Calculated properties

When CaMnBi2 [P4/nmm] is calculated with r2SCAN+rVV10, the cell volume per atom is 27.7 A^3/atom. In experiments on it, the volume is 28.05 Å³/atom (diffraction).
We ran r²SCAN on a Bi<sub>2</sub>Ni<sub>3</sub>S<sub>2</sub>(001) slab [C2/m] (outermost layer NiS<sub>2</sub>, subsurface Bi) and found that its change in distance of the outermost Ni atoms from the slab midplane on relaxation is -0.49 Å and its change in distance of the outermost S atoms from the slab midplane on relaxation is 0.04 Å.
We ran r²SCAN on an Ag<sub>5</sub>Cu(103) slab [P4/mmm] (outermost layer Ag5Cu, subsurface Ag5Cu) and found that its electron work function is 4.45 eV.
We ran r2SCAN with HSE06 band edges on Cl on O's site in Ge(SeO3)2 [P21/c] (site 4e at 0.29 0.71 0.59) and found that its 300 K emission peak width (FWHM) for capture of a CBM electron by the +1 charge state is 0.77 eV.